* TcPb2F8 (space group C2/m): r2SCAN meta-GGA computed energy band gap 2.63 eV
* 1T-TiS2 (space group P-3m1): HSEsol computed energy band gap 0.47 eV; vs lab value: optical gap 0.7 eV (C6, 298 K, Ti1+xS2, x near 0)
* CuScSe2 (space group P3m1): RS-DDH computed energy band gap 1.41 eV
* PdSrF6 (space group R-3): r2SCAN meta-GGA computed energy band gap 2.72 eV
* Tl2GeTe5 (space group P4/mbm): HSE06 hybrid DFT computed energy band gap 0.19 eV; vs lab value: band gap 0.17 eV (Seebeck curve shape)
* FeN2 (space group Pnnm): GGA-PBEsol computed energy band gap 0.00 eV
* Fe2Zr3Si3 (space group Cmcm): r2SCAN meta-GGA computed energy band gap 0.00 eV
* AgGaSi3H2Cl3 (space group P-1): HSE06 hybrid DFT computed energy band gap 2.86 eV
* GaCoRuTa (space group P-43m): r2SCAN meta-GGA computed energy band gap 0.00 eV
* CuPS3 (space group P42/mnm), at 8 GPa: DD-RSH-CAM computed energy band gap 2.18 eV; vs lab value: CuPS3 (P42/mnm) at ambient pressure: band gap 2.2 eV (298 K, UV-vis diffuse reflectance)
* ordered CuIn0.5Al0.5SeS (space group P1): HSE06 hybrid DFT computed energy band gap 1.73 eV
* ScAlN2 (space group Pmmn), +1.5% uniaxial strain along [100]: TASK computed energy band gap 1.71 eV
* C11H16N6O6 (space group P-1): r2SCAN+rVV10 computed energy band gap 3.71 eV
* rock-salt KBr (space group Fm-3m): RPBE computed energy band gap 4.39 eV; vs lab value: band gap 7.4 eV (rock salt, mostly low-temperature values)
* GaSnCsF6 (space group P1), uniaxial strain ∥ [001]: -3.6%: CAM-B3LYP (remark: doubtful: this method may have relaxed the cell to another structure than the given one) computed energy band gap 8.62 eV
* CuPt-ordered Ga0.5Al0.5As, +1.5% (0001) biaxial strain: evGW0@r2SCAN computed energy band gap 1.63 eV